Calculated properties

compound; space group; system; functional; result; experiment
NbO₄Sb; Cmc2₁; (001) in-plane biaxial strain of +0.8%; hybrid DFT (HSE06); "lattice constant a 3.945 Å; lattice constant b 14.82 Å; lattice constant c 5.777 Å; density 5.481 g/cm³; mean distance to the nearest neighbour 1.940 Å; shortest distance from Sb to its first shell of neighbours 1.999 Å"; unstrained NbO4Sb (stibiocolumbite, Pna21): density 5.68 g/cm³ (calculated from unit cell, X-ray)
Tb₃Fe₅O₁₂ (terbium iron garnet); Ia3̄d; -; optB86b-vdW; lattice constant a 12.351 Å; a = 12.436 Å (garnet, 298 K)
C₉H₈ClNO₃; P1̄; -; HSE06+D3; "lattice constant a 6.655 Å; lattice constant b 7.422 Å; lattice constant c 10.91 Å; density 1.506 g/cm³; mean distance to the nearest neighbour 1.164 Å; shortest distance from N to its first shell of neighbours 1.271 Å"; a = 6.796, b = 7.386, c = 10.817 Å (single crystal, 120 K, single-crystal X-ray diffraction, on the paper's own axes)
GaV4S8; F-43m; -; revPBE; lattice constant a 9.817 Å; a = 9.661 Å (diffraction)
CrKLiO₄; I4̄; (001) in-plane biaxial strain of +1%; hybrid DFT (HSE06); "lattice constant a 5.613 Å; lattice constant c 7.911 Å; density 2.159 g/cm³; mean distance to the nearest neighbour 1.844 Å; shortest distance from O to its first shell of neighbours 1.630 Å; longest distance from O to its first shell of neighbours 1.630 Å"; -
Cd2HgSe3; Cm; -; DFT (r2SCAN); "lattice constant a 7.530 Å; lattice constant b 13.04 Å; lattice constant c 4.355 Å"; -
As₂BaO₈Zr; P3̄; -; DFT (r2SCAN); "lattice constant a 5.314 Å; lattice constant c 7.693 Å"; -
Al₃Hf₄; P6/mmm; -; DFT (r2SCAN); "lattice constant a 5.333 Å; lattice constant c 5.409 Å; density 9.907 g/cm³; mean distance to the nearest neighbour 2.766 Å"; a = 5.334, c = 5.429 Å (powder), density 9.844 g/cm³ (X-ray)
PbCl2-type ThS2; Pnma; -; HSEsol; "lattice constant a 7.207 Å; lattice constant b 4.240 Å; lattice constant c 8.548 Å"; a = 7.267, b = 4.273, c = 8.615 Å (diffraction, on the paper's own axes)
HfGe2; Cmcm; -1.5% uniaxial strain along [100]; DFT (r2SCAN); "lattice constant a 3.725 Å; lattice constant b 15.10 Å; lattice constant c 3.757 Å; density 10.18 g/cm³; mean distance to the nearest neighbour 2.657 Å; shortest distance from Hf to its first shell of neighbours 2.744 Å"; HfGe2 (Cmcm): a = 3.815, b = 15.004, c = 3.78 Å (diffraction, on the paper's own axes)
LaPdGa6; P4/mmm; -; DFT (PBEsol); "lattice constant a 4.354 Å; lattice constant c 7.847 Å; density 7.410 g/cm³; mean distance to the nearest neighbour 2.611 Å"; a = 4.376, c = 7.923 Å (single crystal, single-crystal X-ray diffraction)
Cu₂S₃SiTeZn; Cm; Cm chemical order, 50% hetero-pairs; DFT (PBEsol); "lattice constant a 7.685 Å; lattice constant b 7.523 Å; lattice constant c 6.571 Å; density 4.732 g/cm³; mean distance to the nearest neighbour 2.260 Å"; -
Cu2HgGeS2Se2; Fmm2; -; DFT (r2SCAN); "lattice constant a 7.968 Å; lattice constant b 8.010 Å; lattice constant c 10.79 Å"; -
AlI₃ (aluminum iodide); P2₁/c; -; r²SCAN+D3; "lattice constant a 9.632 Å; lattice constant b 6.107 Å; lattice constant c 11.977 Å; cell angle β 107.98 degrees"; -
ordered AlP₀.₄As₀.₂Sb₀.₄; R3m; (0001) in-plane biaxial strain of -3%; DFT (r2SCAN); "lattice constant a 3.972 Å; lattice constant c 51.13 Å; density 3.675 g/cm³; mean distance to the nearest neighbour 2.440 Å; shortest distance from Al to its first shell of neighbours 2.368 Å; longest distance from Al to its first shell of neighbours 2.650 Å"; -
cubic zirconia; -; -; BEEF-vdW; lattice constant a 5.132 Å; a = 5.08 Å (fluorite)
ordered Zr₀.₅Ti₁.₅C; P3̄m1; -; DFT (r2SCAN); "lattice constant a 6.244 Å; lattice constant c 5.095 Å"; -
Sr₂CuO₃ (distrontium cuprate); Immm; Mg-for-Cu substitution (Mg_Cu), substituted fraction x = 1/5; DFT (r2SCAN); "lattice constant a 3.498 Å; lattice constant b 3.934 Å; lattice constant c 12.70 Å; mean distance from the doped site to its 4 nearest neighbours 1.995 Å; change in volume per atom 0.678 %"; -
Fe3PtNi4; Pmmm; -; DFT (PBEsol); "lattice constant a 2.554 Å; lattice constant b 5.037 Å; lattice constant c 7.106 Å; density 10.85 g/cm³; mean distance to the nearest neighbour 2.486 Å; shortest distance from Ni to its first shell of neighbours 2.472 Å"; -
orthorhombic lanthanum tantalate; -; H-for-O substitution (H_O) (site 3 of 4), substituted fraction x = 1/16; DFT (PBEsol); "lattice constant a 3.952 Å; lattice constant b 14.68 Å; lattice constant c 5.509 Å; mean distance from the doped site to its nearest neighbour 1.935 Å; change in volume per atom -1.325 %"; -
C₄Zr₅; R3̄m; -; DFT (r2SCAN); "lattice constant a 3.349 Å; lattice constant c 40.50 Å; density 6.385 g/cm³; mean distance to the nearest neighbour 2.293 Å"; -
As₂In₂Sr; P6₃/mmc; -; hybrid DFT (HSE06); "lattice constant a 4.248 Å; lattice constant c 18.229 Å"; a = 4.222, c = 18.11 Å (hexagonal EuIn2P2 type, single crystal, 200 K, single-crystal X-ray diffraction)
AgB₂Ba₂O₆; C2/m; Ge-for-B substitution (Ge_B), substituted fraction x = 1/6; DFT (r2SCAN); "lattice constant a 10.95 Å; lattice constant b 5.266 Å; lattice constant c 6.494 Å; mean distance from the doped site to its 3 nearest neighbours 1.733 Å; change in volume per atom 5.468 %"; -
Cs₃Sb₂I₉ (cesium antimony iodide); P3̄m1; -; LAK; "lattice constant a 8.567 Å; lattice constant c 10.606 Å"; a = 8.46, c = 10.398 Å (diffraction)
TiBe₁₂ (titanium beryllide); I4/mmm; -; r²SCANh; "lattice constant a 7.327 Å; lattice constant c 4.131 Å"; a = 7.35, c = 4.19 Å (D2b, alternative cell to larger D2a cell)
O₈P₂RbTa; C2/m; uniaxial [001] strain of +1.5%; hybrid DFT (HSE06); "lattice constant a 8.765 Å; lattice constant b 5.215 Å; lattice constant c 8.720 Å; density 3.805 g/cm³; mean distance to the nearest neighbour 1.683 Å; shortest distance from Ta to its first shell of neighbours 1.935 Å"; -
In₂N₇Sc₂Y₃; I4/mmm; -; DFT (r2SCAN); "lattice constant a 3.362 Å; lattice constant c 32.91 Å; density 6.110 g/cm³; mean distance to the nearest neighbour 2.281 Å"; -
Br₉Rb₃Sb₂; P3̄m1; -; optB86b-vdW; "lattice constant a 7.748 Å; lattice constant c 9.622 Å"; a = 7.939, c = 9.718 Å (diffraction)
Ba2CaAg2S4; C2/m; -; hybrid DFT (HSE06); "lattice constant a 15.37 Å; lattice constant b 4.107 Å; lattice constant c 7.522 Å; density 4.924 g/cm³; mean distance to the nearest neighbour 2.731 Å; β of the conventional cell 110.6 °"; -
Zr4O; Pm-3m; -; DFT (r2SCAN); "lattice constant a 4.552 Å; density 6.707 g/cm³; mean distance to the nearest neighbour 2.464 Å"; -
MgCd2Se3; Cm; -; DFT (r2SCAN); "lattice constant a 22.30 Å; lattice constant b 4.297 Å; lattice constant c 7.430 Å"; -
CHfSbZr; P6₃mc; -; DFT (r2SCAN); "lattice constant a 3.442 Å; lattice constant c 13.79 Å; density 9.470 g/cm³; mean distance to the nearest neighbour 2.484 Å"; -